When (NH4)2SrFe(CN)6 (P21/c) is measured, the volume is 12.61 Å³/atom (300 K, diffraction). Within r2SCAN+rVV10, (NH4)2SrFe(CN)6 (P2_1/c) is found to have a V/N of 12 A^3/atom.
Within DFT (r2SCAN), Ba2PaO3N (Immm) is found to have a zz component of the N electric-field-gradient tensor in its principal axis system of -2.83 ×10²¹ V/m², a quadrupole asymmetry parameter for nitrogen of 0.28, a magnitude of the N quadrupole coupling constant of 1.40 MHz and a max. NQR freq. (N) of 1.15 MHz.
Within DFT (r2SCAN), Sr2YPd4Ge3 (P-4m2) is found to have a DOS at E_F of 0.44 per eV per atom.
NaCrSnSe4 (Pm) was studied in hybrid DFT (HSE06), where its calculated VBM–CBM gap equals 1.0 eV.
Zr2Fe3Ge (P6_3/mmc) was studied in DFT-PBEsol, where its resistivity ρ at 300 K equals 33 μΩ-cm.
V on La's site in amorphous La2O3 (mean over sites) was studied in DFT (r2SCAN) (remark: the same calculation in HSE06 failed its lab check; a learned potential made the glass), where its (2+/+) defect level above the top of the valence band equals 2.10 eV, its (+/0) defect level above the top of the valence band equals 2.71 eV and its acceptor ionization energy (0/-) equals 3.27 eV.
AgScI4 (P2/m) was studied in r2SCAN+rVV10, where its energy cost of exfoliation per unit area (ΔE_exf) equals 13.3 meV/Å^2, its E_exfoliation equals 68 meV atom⁻¹ and its monolayer ionization potential equals 5.63 eV.
Within DFT (r2SCAN), CaPdCu2Ga4 (R-3m) is found to have a small-sphere absorption in water over the 400–700 nm range of 20 μm²/μm³ and a small-sphere absorption in water over the 700–1350 nm range of 3.6 μm²/μm³.
Zr4NiPd3P4 (Fmm2) was studied in r2SCAN+rVV10, where its density of electronic states g(E) within roughly 0.4 eV on either side of the Fermi level equals 0.494 states/eV per atom.
Within Stillinger-Weber (force field), ordered Cd0.75Hg0.25Te (Pmm2) (remark: without LO-TO splitting) is found to have an ω_max(Γ) of 201 1/cm.
Within DFT (r2SCAN), EuPd2Pt2Ag (Imm2) is found to have a lowest q = 0 optical phonon frequency ν_opt (minus sign if imaginary) of 60.89 1/cm.
The (01-18) surface plane of PbSnTe2 (R3m) (top layer Te, then Sn and, on the other side, top layer Pb, then Te) was studied in r2SCAN+rVV10, where its surface energy averaged over both terminations equals 0.36 J m⁻² and its half the trace of the mean surface stress tensor (tensile positive) equals 0.2 N/m.